{"formula": "Si1 Sn1", "sg": "R-3m, #166", "xc": "DFT (PBEsol)", "transverse elastic wave velocity in the polycrystal [km/s]": 2.117, "Debye temperature (elastic) [K]": 236.5}
{"formula": "Ba2 Mo1 O8 W1", "sg": "I-4, #82", "xc": "PET-OMAD-S (machine-learned potential)", "transverse elastic wave velocity in the polycrystal [km/s]": 2.073, "Debye temperature (elastic) [K]": 271.4}
{"formula": "Cu3 Ir1", "sg": "Pm-3m, #221", "xc": "PET-MAD-S 1.6 (machine-learned potential)", "transverse elastic wave velocity in the polycrystal [km/s]": 2.407, "Debye temperature (elastic) [K]": 348.7}
{"formula": "alpha-GeTe", "sg": "R3m", "case": "+1% biaxial strain in the (0001) plane", "xc": "DFT (PBEsol)", "transverse elastic wave velocity in the polycrystal [km/s]": 2.194, "Debye temperature (elastic) [K]": 242.2, "experiment": "unstrained GeTe (R3m): transverse speed of sound 1.8 km/s (polycrystal, resonant ultrasound spectroscopy), Debye temperature 166 K (calorimetric, from liquid-helium-range heat capacity)"}
{"formula": "Ca1 S4 Sr3", "sg": "Pm-3m, #221", "xc": "PET-OMAD-S (machine-learned potential)", "transverse elastic wave velocity in the polycrystal [km/s]": 3.112, "Debye temperature (elastic) [K]": 348.4}
{"formula": "InGaSc6N8", "sg": "Fmm2", "xc": "PET-MAD-S 1.6 (machine-learned potential)", "transverse elastic wave velocity in the polycrystal [km/s]": 3.986, "Debye temperature (elastic) [K]": 561.0}
{"formula": "Al3 Cu1", "sg": "Pm-3m, #221", "xc": "PET-OMAD-S (machine-learned potential)", "transverse elastic wave velocity in the polycrystal [km/s]": 2.878, "Debye temperature (elastic) [K]": 391.8}
{"formula": "I4 K1 Li3", "sg": "Pm-3m, #221", "xc": "DFT (PBE)", "transverse elastic wave velocity in the polycrystal [km/s]": 1.583, "Debye temperature (elastic) [K]": 162.8}